Simulation summary

* trigonal SrCa₂Se₃ (strontium calcium selenide) (P3̄m1), praseodymium-on-calcium substitution, in the growth that favours it most: r²SCAN+rVV10 with HSE06 band edges formation energy ΔEf with the Fermi level at the center of the bandgap -0.73 eV
* GaS2 (P-1), at 600 K: r²SCAN+rVV10 median mean free path of heat-carrying phonons 13 nm, thermal-conductivity-weighted median phonon group velocity 2.5 km s⁻¹, median τph (heat carriers) 5.1 ps
* monoclinic CuBr₂ (copper bromide) (C2/m): r²SCAN+U+rVV10 ΘCW -95 K; vs experimental value: Curie-Weiss temperature = -246 K (monoclinic)
* monoclinic La₄Al₆O₁₅ (lanthanum aluminum oxide) (C2/c): r²SCAN average volume per atom 13.5 A^3/atom
* orthorhombic Y-Cu-Ag compound Y₆Cu₅Ag (Cmmm): r²SCAN 450 nm reflectance 34 %, 550 nm reflectance 38 %, 633 nm reflectance 49 %, 650 nm reflectance 54 %
* monoclinic SrYAgS₃ (strontium yttrium silver sulfide) (P2₁/m): r²SCAN ΔEf -1.86 eV/atom
* rhombohedral MgGa₂Se₂S₂ (R3̄m), nitrogen-on-selenium substitution: HSE06 (+/-) thermodynamic transition level above the valence band edge 0.68 eV, (+/-) thermodynamic transition level below the conduction band edge 1.70 eV
* orthorhombic La-Sn compound La₂Sn (Pnma): r²SCAN 5d orbital population per La atom (occupied states) 2.2, normalized first moment of the occupied La 5d projected density of states about EF -1.36 eV, 4f orbital population per La atom (occupied states) 0.1, normalized first moment of the occupied La 4f projected density of states about EF -1.00 eV, 5s orbital population per Sn atom (occupied states) 1.3, normalized first moment of the occupied Sn 5s projected density of states about EF -7.01 eV
* cubic FeTe₂ (iron telluride) (Pa3̄): r²SCAN ρ_calc 6.97 g/cm³, ΔE vs. competing phases 47 meV atom⁻¹, cohesive energy of the solid 3.11 eV/atom, electronic density of states at the Fermi level N(EF) 0.46 per eV per atom; vs experimental value: FeTe2 (Pnnm): cohesive energy = 3.02 eV per atom (atomization enthalpy at 298 K, from formation enthalpy); FeTe2 (frohbergite, Pnnm): density = 8.094 g/cm³ (X-ray)
* trigonal BiCrPoO₆ (P3̄1c): r²SCAN energy above the hull (EAH) 146 meV atom⁻¹, cohesive energy of the solid 4.15 eV/atom, ρ_calc 7.76 g/cm³, E_form (SOC) -1.236 eV/atom
* tetragonal Ge (I4/mmm): r²SCAN average volume per atom 24.2 A^3/atom; vs experimental value: Ge (Fd-3m): volume = 22.63 Å³/atom (diffraction)
* Na3Sr2SbO6 (Fddd), (103) surface: r²SCAN γ_surf 0.64 J/m^2